1. monoclinic CrNi3As4 in P2/m: DFT-r2SCAN (remark: metallic, and in good metals electrons carry most of the heat) bulk over shear modulus 2.29, longitudinal sound speed 5.24 km/s, transverse sound speed 2.75 km/s, mean sound speed 3.08 km/s, Debye temperature 374 K, minimum lattice thermal conductivity 1.0 W/(m K)
2. tetragonal Sn5Sb4Se in I4/mmm: r²SCAN+rVV10 (remark: metallic, and in good metals electrons carry most of the heat) bulk over shear modulus 2.03, longitudinal sound speed 3.81 km/s, transverse sound speed 2.07 km/s, mean sound speed 2.31 km/s, Debye temperature 227 K, minimum lattice thermal conductivity 0.48 W/(m K)
3. tetragonal YAg2Ge2 in I4/mmm: DFT-r2SCAN (remark: metallic, and in good metals electrons carry most of the heat) bulk over shear modulus 2.22, longitudinal sound speed 4.42 km/s, transverse sound speed 2.34 km/s, mean sound speed 2.62 km/s, Debye temperature 289 K, minimum lattice thermal conductivity 0.70 W/(m K)
4. perovskite CaRhO3 in Pnma: DFT-r2SCAN bulk over shear modulus 2.43, longitudinal sound speed 7.13 km/s, transverse sound speed 3.67 km/s, mean sound speed 4.11 km/s, Debye temperature 546 K, minimum lattice thermal conductivity 1.6 W/(m K) [observed: Debye temperature = 530 K (from the heat capacity)]
5. rhombohedral YScSb2 in R-3m: r²SCAN+rVV10 (remark: metallic, and in good metals electrons carry most of the heat) bulk over shear modulus 1.68, longitudinal sound speed 4.64 km/s, transverse sound speed 2.67 km/s, mean sound speed 2.97 km/s, Debye temperature 294 K, minimum lattice thermal conductivity 0.61 W/(m K)
6. HfP in R3m: DFT-r2SCAN (remark: metallic, and in good metals electrons carry most of the heat) bulk over shear modulus 1.67, longitudinal sound speed 5.29 km/s, transverse sound speed 3.05 km/s, mean sound speed 3.39 km/s, Debye temperature 385 K, minimum lattice thermal conductivity 0.92 W/(m K)
7. CaScNi4 in F-43m: DFT-r2SCAN (remark: metallic, and in good metals electrons carry most of the heat) bulk over shear modulus 2.70, longitudinal sound speed 5.51 km/s, transverse sound speed 2.74 km/s, mean sound speed 3.08 km/s, Debye temperature 379 K, minimum lattice thermal conductivity 1.0 W/(m K)
8. BaCaAsF in P4/nmm: r²SCAN+rVV10 bulk over shear modulus 2.25, longitudinal sound speed 3.81 km/s, transverse sound speed 2.01 km/s, mean sound speed 2.25 km/s, Debye temperature 226 K, minimum lattice thermal conductivity 0.49 W/(m K)